Computed values

At the r2SCAN+U level, Ba3Fe2TiO9 (barium iron titanium oxide) (P-3m1) shows an atomic volume of 12.6 A^3/atom.
At the r2SCAN+U level, Ba3Pu2MoO9 (Pc) shows an atomic volume of 15.9 A^3/atom.
According to r2SCAN+rVV10, ThSe2 (thorium(IV) selenide) (Pnma) has an atomic volume of 25.4 A^3/atom. In experiments on it, the volume is 25.41 Å³/atom (diffraction).
At the r2SCAN+D3(BJ)-ATM level, Mg2La2Sb2P (I4/mmm) shows an atomic volume of 27.6 A^3/atom.
At the r2SCAN0 level, CoAlO3 (cobalt aluminum oxide) (R3c) shows an atomic volume of 8.3 A^3/atom.
At the MACE-MPA-0 (machine-learned potential) level, V2MoAl (P42/mmc) shows an atomic volume of 14.5 A^3/atom.
At the r2SCAN+rVV10 level, ordered WTe0.5S1.5 (P-6m2) shows an atomic volume of 19.8 A^3/atom.
According to r²SCAN, As3B2In2Sb (Fmm2) has an atomic volume of 21.7 A^3/atom.
According to r²SCAN, Ge3Ni4SiY2 (P-4m2) has an atomic volume of 15.4 A^3/atom.
According to r²SCAN, CaIrTe3 (Cmcm) (no spin) has an atomic volume of 26.0 A^3/atom.
At the r²SCAN level, CrPa8S17 (chromium protactinium sulfide) (C2/m) shows an atomic volume of 22.3 A^3/atom.
At the HSE level, BaSrAgBi (F-43m) (+4.5% biaxial strain in the (111) plane) shows an atomic volume of 37.5 A^3/atom.
At the r²SCAN level, HfPtGe (hafnium platinum germanide) (P-62m) shows an atomic volume of 16.9 A^3/atom.
According to GGA-PBEsol, KAu5 intermetallic (P6/mmm) has an atomic volume of 20.8 A^3/atom. Measurements on it find a volume of 20.75 Å³/atom (diffraction).
At the PET-OMat-S (machine-learned potential) level, La2Rh2Sb (Immm) shows an atomic volume of 23.6 A^3/atom.
According to r²SCAN, BeZn2O3 (beryllium zinc oxide) (Cmc21) has an atomic volume of 9.8 A^3/atom.
At the r2SCAN+U level, Bi2MnTiO6 (bismuth manganese titanium oxide) (R3) shows an atomic volume of 13.2 A^3/atom.
At the r²SCAN level, Sr8Al intermetallic (I4/mmm) shows an atomic volume of 48.0 A^3/atom.
At the PET-OMAD-S (machine-learned potential) level, AlNbO4 (P21212) shows an atomic volume of 10.2 A^3/atom.
At the r2SCAN+U+rVV10 level, Cs2Mn3Cl8 (cesium manganese chloride) (C2/m) shows an atomic volume of 30.1 A^3/atom.
At the r²SCAN level, ordered HgS0.75Te0.25 (Amm2) shows an atomic volume of 28.3 A^3/atom.
At the PET-OMat-S (machine-learned potential) level, CoIn2 intermetallic (Fm-3m) shows an atomic volume of 19.9 A^3/atom. As measured, CoIn2 (Fddd) has a volume of 18.46 Å³/atom (diffraction).
At the BEEF-vdW level, GaIn5P4Sb2 (Pmm2) (+0.8% (010) biaxial strain) shows an atomic volume of 29.2 A^3/atom.
According to r²SCAN, Ni3RuSi4 (nickel ruthenium silicide) (Pm) has an atomic volume of 12.3 A^3/atom.